First-principles data

crystal	theory	remark	top optical phonon [cm-1]	experiment
zinc-blende LiBr	PBEsol	without LO-TO splitting	295	LiBr (Fm-3m): highest zone-centre phonon 170 cm⁻¹ (film, far-infrared transmission)